When Rb2TaF7 (space group Pmmn) is calculated with HSE06, on the structure from r²SCAN, the ε_∞ (HSE06) is 1.98.
When ScRu5Ga6 (space group Immm) is calculated with r²SCAN, the electric field gradient V_zz at Sc is 2.54 ×10²¹ V/m², the η_Q(Sc) is 0.93, the unsigned quadrupole coupling constant (QCC) of Sc is 13.5 MHz and the Sc NQR frequency ν_NQR (highest line) is 2.63 MHz.
When GaPtSi2 (space group C2/m, monoclinic) is calculated with r²SCAN, the cell volume per atom is 17 Å³ per atom.
When Co3S4 (cobalt(II,III) sulfide) (space group C2/m, monoclinic) is calculated with r²SCAN, the net magnetic moment μ is 0.0 μ_B/atom.
When chalcopyrite MgSnAs2 (space group I-42d) is calculated with QSGW, the minimum direct band gap (QSGW) is 1.69 eV.
When ZnCd5Te4Se2 (space group Cm, monoclinic) is calculated with HISS+SOC, the calculated E_gap is 1.5 eV.
When a substitutional Bi impurity at the Te site (Bi(Te)) in MgTe (magnesium telluride) (space group R-3m, rhombohedral) (1/14 substitution) is calculated with MS-B86bl (remark: doubtful: it includes the strain energy of another functional's geometry), the substitution energy E_sub is 2.6 eV.
When RhFeV2 (space group P4/mmm, tetragonal) is calculated with r²SCAN, the V 3d PDOS at E_F (states/eV/V atom) is 1.19, the Fe 3d PDOS at E_F (states/eV/Fe atom) is 0.42 and the Rh 4d PDOS at E_F (states/eV/Rh atom) is 0.46.
When the (001) surface of Zn5TeSe4 (space group I-4m2) (ending in half a plane of Zn over Se, Zn, Se, Zn, Se, Zn and Te, from the bulk band edges) is calculated with HSE, the conduction band minimum below the vacuum level is 3.6 eV.
We ran r²SCAN on Pd2Ba3 (space group R-3c, rhombohedral) and found that its net magnetic moment μ is 0.0 μ_B/atom.
When rock-salt HfC (space group Fm-3m) (spin-orbit: if heavy) is calculated with the Boltzmann equation for a metal (r²SCAN, scaled by Ziman's formula, with PBEsol's spin-orbit correction), the phonon-limited resistivity at 77 K from the Ziman formula (r2SCAN, including any spin-orbit correction) is 1.09 μΩ·cm.
We ran r²SCAN+rVV10 on Sc4Mn5RuSn2 (space group C2/m) and found that its net magnetic moment μ is 1.4 μ_B/atom.
When Ir2HfSi2 (space group I4/mmm, tetragonal) is calculated with GGA-PBEsol, the lowest ω_opt(Γ) (< 0 if imaginary) is 79.81 cm-1.
When SiMgOxNy glass (Si:Mg = 69:31, O:N = 50:50) is calculated with r²SCAN with HSE06's shift (remark: a learned potential made the glass), the calculated optical gap E_opt from Tauc extrapolation is 5.090 eV and the refractive index at a wavelength of 633 nm is 1.802.
We ran r²SCAN on Ge2B2O7 (space group C2, monoclinic) and found that its rigidity modulus is 33 GPa and its Young's modulus is 79 GPa.
We ran r²SCAN on BaNiCuAl5 (space group Imm2) and found that its absorptive part of the interband relative permittivity at 0.5 eV is 39, its absorptive part of the interband relative permittivity at 0.75 eV is 28, its absorptive part of the interband relative permittivity at 1 eV is 24, its absorptive part of the interband relative permittivity at 1.25 eV is 22, its absorptive part of the interband relative permittivity at 1.5 eV is 20 and its absorptive part of the interband relative permittivity at 2 eV is 24.
We ran r²SCAN+rVV10 on rhombohedral NaErS2(0001) on a rhombohedral KErS2(0001) substrate and found that its ideal work of separation is 1.31 J/m2, its minimum interfacial distance is 3.01 Å and its interface dipole potential is 1.54 eV.
We ran r²SCAN on Th2CoB10 (space group Pbam) and found that its C_abs/V of a small sphere in water (400–700 nm) is 14 μm²/μm³ and its C_abs/V of a small sphere in water (700–1350 nm) is 8.6 μm²/μm³.
We ran r²SCAN+rVV10 on Hg2TeO3 (mercurous tellurite) (space group Pma2, orthorhombic) and found that its ΔH_f is -0.7 eV per atom.
We ran r²SCAN on Cr2AlSe4 (space group Fd-3m, cubic) and found that its relative change in magnetic moment per unit volumetric strain, (dM/M)/(dV/V) is 0.39 and its bulk modulus under hydrostatic loading is 76.4 GPa.
We ran HSE on AuPdCuMg (space group Pmmm, orthorhombic) (remark: without LO-TO splitting) and found that its highest Γ-point phonon frequency is 266 cm-1.
We ran GGA-PBEsol on a (10-10) film of PrCd2 (about 9 Å thick, with In for the outermost Cd) and found that its net magnetic moment μ is 0.8 μ_B/atom.
When CuCsO2 (space group Cmcm, orthorhombic) (temperature: 300) is calculated with GGA-PBEsol, the κ_lat,c (300 K, BTE, PBEsol) is 9.08 W/(m K).
When Zr2Pt2InSb (space group I-42d) is calculated with HSE06 with spin–orbit coupling, the intrinsic electrical conductivity in the a direction divided by the relaxation time at 600 K is 0.00012 ×10¹⁸ per Ω m s, the intrinsic electrical conductivity in the a direction divided by the relaxation time at 900 K is 0.0095 ×10¹⁸ per Ω m s, the c-axis electrical conductivity per relaxation time σ/τ of the undoped material at 600 K is 0.00012 ×10¹⁸ per Ω m s and the c-axis electrical conductivity per relaxation time σ/τ of the undoped material at 900 K is 0.0089 ×10¹⁸ per Ω m s.
When In3IrY4 (space group P4/mmm, tetragonal) is calculated with r²SCAN, the In 5p PDOS per atom integrated over occupied states is 2.3 and the occupied In 5p band center relative to the Fermi level is -2.21 eV.
When Hg2SnCs2Te4 (space group C2/m, monoclinic) is calculated with GGA-PBEsol (remark: doubtful: the gap is so narrow that the bands may be inverted), the hole eff. mass (directional harmonic avg.) is 0.750 mₑ.
When AgInW2O8 (silver indium tungsten oxide) (space group P2/c, monoclinic) is calculated with HSE, the calculated minimum direct band gap is 3.62 eV, the calculated E_g^SOC is 3.46 eV and the calculated SOC-corrected minimum direct gap is 3.54 eV. In the lab, AgInW2O8 (P2/c) shows a band gap of 3.12 eV (nanostructure, UV-vis diffuse reflectance).
When SnTe (space group R3m) is calculated with r²SCAN, the ω_max(Γ) of the simulation cell is 88.98 cm-1.
We ran r²SCAN on CdNa2SiSeS3 (space group P2, monoclinic) and found that its ΔH_f is -1.0 eV per atom.
When P on C's site next to interstitial N in 4H-SiC (space group P63mc) is calculated with r²SCAN, the metastable trap level E_t − E_v (2+/1+) is 0.57 eV and the metastable trap level E_t − E_v (1+/0) is 0.39 eV.
When the Nb5B6 (081) surface (space group Cmmm, orthorhombic) is calculated with r²SCAN, the electron work function is 4.5 eV.
When AuAgK2S2 (space group C2/m, monoclinic) is calculated with r²SCAN+rVV10, the NN Au–S separation is 2.33 Å, the NN Ag–S separation is 2.37 Å and the NN K–S separation is 3.22 Å.